Simulation summary

* YTlS2 (R-3m, no. 166): DFT (PBEsol) theoretical lowest direct band-gap energy E_dir 2.317 eV
* SiGe (P-3m1, no. 164): WC (remark: doubtful: the gap is so narrow that the bands may be crossed or inverted) theoretical lowest direct band-gap energy E_dir 0.035 eV
* Mn3CoSi (P213, no. 198): DFT (PBE) maximum local moment m_max 2.28 μB, saturation magnetic polarisation Js 0.00 T, absolute spin polarisation at the Fermi level 0.0 %, min(E_non-FM) − EFM -67 meV per magnetic atom
* AlSb, doped with 10^18.4 cm⁻³ Be, grown at 450 °C with anion share 0.55: r2SCAN log10 hole carrier concentration (cm-3) 18.40, acceptor level above the valence band maximum 0.0293 eV, solute supersaturation Δμ -0.136 eV
* Bi2InGaO6 (Pm, no. 6): HSE06 hybrid DFT theoretical E_gap 3.37 eV
* NaCrO3 (C2/c): DFT (PBE) magnetization M 0.20 μB per atom
* In7P6As (Imm2, no. 44), uniaxial [001] strain of -1.5%: DFT (PBE) theoretical E_gap 0.25 eV
* Ba2CuF6 (Cmce, no. 64): DFT (PBE) volume per atom 16.0 Å³/atom [experiment: volume = 15.09 Å³/atom (diffraction)]
* Y3In (Pm-3m): r2SCAN meta-GGA crystallographic density Dx 5.46 g cm⁻³, energy relative to competing phases 30 meV/atom, energy of cohesion 4.03 eV atom⁻¹, DOS(EF) 0.69 per eV per atom
* monoclinic magnesium tungstate: r2SCAN meta-GGA shear modulus 67 GPa, Young modulus 175 GPa
* Zr2TaC2N (P-3m1, no. 164): r2SCAN meta-GGA bulk resistivity × MFP, basal plane 10.39 10⁻¹⁶ Ω m², bulk resistivity × MFP, c direction 17.01 10⁻¹⁶ Ω m², VRH Poisson's ratio 0.219, longitudinal wave speed cL in a polycrystal 7.554 km/s, transverse sound velocity vt of the polycrystalline aggregate 4.533 km/s, Debye temperature derived from elastic moduli 651.5 K
* GaPSO7 (R3): r2SCAN0 E_f -1.92 eV atom⁻¹
* complex of one La impurity and an adjacent vacancy (CN = 4 vacant site) in polar-phase HfO2 with Δμ(O) = −2 eV: HSE06 hybrid DFT relaxation energy of the first added electron 1.31 eV, optical trap energy of the first electron 3.46 eV, U_eff 0.356 eV
* KLiHgS2 (P3m1, no. 156): r2SCAN+rVV10 volume per atom 23.0 Å³/atom
* BaTi2SnO6 (R3m, no. 160): r2SCAN meta-GGA crystallographic density Dx 5.78 g cm⁻³, energy relative to competing phases 78 meV/atom, energy of cohesion 6.09 eV atom⁻¹
* Li2CO3 (C2): r2SCAN meta-GGA crystallographic density Dx 1.87 g cm⁻³, energy relative to competing phases 76 meV/atom, energy of cohesion 5.16 eV atom⁻¹ [experiment: Li2CO3 (zabuyelite, C2/c): density = 2.1 g/cm³]